First-principles data

According to HSE06 hybrid DFT, ScBO2Se in Cmc21, No. 36 has a calculated smallest direct band-gap energy E_g,dir of 2.83 eV.
At the HSE06 hybrid DFT level, Al2GeO5 in Pnnm shows a calculated smallest direct band-gap energy E_g,dir of 5.74 eV, a calculated fundamental gap including spin–orbit effects of 5.74 eV, a calculated density of 3.80 g/cm³ and a decomposition energy ΔE_d (compound minus competing phases) of 9 meV atom⁻¹.
According to HSE06+D3, SbSiTe3 in R-3 has a calculated smallest direct band-gap energy E_g,dir of 0.71 eV, a calculated density of 5.94 g/cm³ and a decomposition energy ΔE_d (compound minus competing phases) of -22 meV atom⁻¹. Experiment gives it a band gap of 0.6 eV (powder, optical absorption edge).
At the HSE06 hybrid DFT level, Zn3Sn2P4Te in F222, No. 22 shows a calculated smallest direct band-gap energy E_g,dir of 1.48 eV.
According to r2SCAN+U, Li3Co(CO3)(PO4) in P21/m, No. 11 has a calculated smallest direct band-gap energy E_g,dir of 3.81 eV.
According to r2SCAN+rVV10, Be2PH in Pm, No. 6 has a calculated smallest direct band-gap energy E_g,dir of 2.61 eV.
According to HSE06 hybrid DFT, chalcopyrite copper indium sulfide (geometry optimized with r2SCAN) has a calculated smallest direct band-gap energy E_g,dir of 1.20 eV. As measured, it has a band gap of 1.54 eV (chalcopyrite, 298 K).
According to HSE06 hybrid DFT, bismuth scandate (BiScO3) in Pna21, No. 33 has a calculated smallest direct band-gap energy E_g,dir of 4.35 eV, a calculated density of 7.43 g/cm³ and a decomposition energy ΔE_d (compound minus competing phases) of 46 meV atom⁻¹.
At the HSE06 hybrid DFT level, Ca2HfWO6 (calcium hafnium tungsten oxide) in P21/c, No. 14 shows a calculated smallest direct band-gap energy E_g,dir of 1.59 eV.
According to HSE06 hybrid DFT, CsSrAsBr6 in P312, No. 149 has a calculated smallest direct band-gap energy E_g,dir of 4.04 eV, a calculated fundamental gap including spin–orbit effects of 3.84 eV and a calculated min. direct gap (incl. SOC) of 3.90 eV.
According to r2SCAN meta-GGA, Ag3(PF6)Br2 in C2/m has a calculated smallest direct band-gap energy E_g,dir of 2.29 eV.
According to HSE06 hybrid DFT, Sm2Mn3Sb4S12 in P-1, No. 2 (remark: 4f levels left out) has a calculated smallest direct band-gap energy E_g,dir of 2.03 eV and a calculated fundamental gap including spin–orbit effects of 1.67 eV. When Sm2Mn3Sb4S12 (C2/m) is measured, the optical gap is 1.5 eV.
According to r2SCAN meta-GGA, strontium orthogermanate (Sr2GeO4) in Pna21, No. 33 has a calculated smallest direct band-gap energy E_g,dir of 4.45 eV.
According to r2SCAN+U, Cu3O2(BO3) in P21/c, No. 14 has a calculated smallest direct band-gap energy E_g,dir of 0.28 eV.
At the HSE06 hybrid DFT level, ordered FrI0.25Cl0.75 in Cmmm, No. 65 shows a calculated smallest direct band-gap energy E_g,dir of 4.77 eV, a calculated fundamental gap including spin–orbit effects of 4.47 eV and a calculated min. direct gap (incl. SOC) of 4.47 eV.
According to r2SCAN+rVV10, CaGeI4 in C2/m has a calculated smallest direct band-gap energy E_g,dir of 2.69 eV.
According to B3LYP, ruthenium sesquisilicide (Ru2Si3) in Pbcn, No. 60 has a calculated smallest direct band-gap energy E_g,dir of 1.45 eV. As measured, Ru2Si3 (Pbcn) has a band gap of 1.08 eV (orthorhombic, resistivity vs temperature).
At the r2SCANh level, Be3N2 in Cmc21 shows a calculated smallest direct band-gap energy E_g,dir of 4.22 eV, a calculated density of 1.76 g/cm³ and a decomposition energy ΔE_d (compound minus competing phases) of 228 meV atom⁻¹. When Be3N2 (Ia-3) is measured, the band gap is 3.8 eV (film, ellipsometry) and the density is 2.71 g/cm³ (printed as specific gravity).
At the HSE06 hybrid DFT level, Cs2RbInAs2 (cesium rubidium indium arsenide) in Ibam, No. 72 shows a calculated smallest direct band-gap energy E_g,dir of 1.27 eV and a calculated fundamental gap including spin–orbit effects of 1.24 eV.
According to HSE06 hybrid DFT, RbAsH2 in Pmmn, No. 59 has a calculated smallest direct band-gap energy E_g,dir of 2.43 eV and a calculated fundamental gap including spin–orbit effects of 2.43 eV.
According to HSE06 hybrid DFT, ZnFe2Cl8 in C2/m has a calculated smallest direct band-gap energy E_g,dir of 3.51 eV.
According to HSE06 hybrid DFT, KTlReBr6 (potassium thallium rhenium bromide) in P-31c, No. 163 has a calculated smallest direct band-gap energy E_g,dir of 2.74 eV.
According to HSE06 hybrid DFT, SrCuCrSe3 in P21/m has a calculated smallest direct band-gap energy E_g,dir of 1.04 eV.
At the HSE06 hybrid DFT level, HfZrO4 in P4/nbm shows a calculated smallest direct band-gap energy E_g,dir of 5.57 eV, a calculated fundamental gap including spin–orbit effects of 5.50 eV and a calculated min. direct gap (incl. SOC) of 5.56 eV.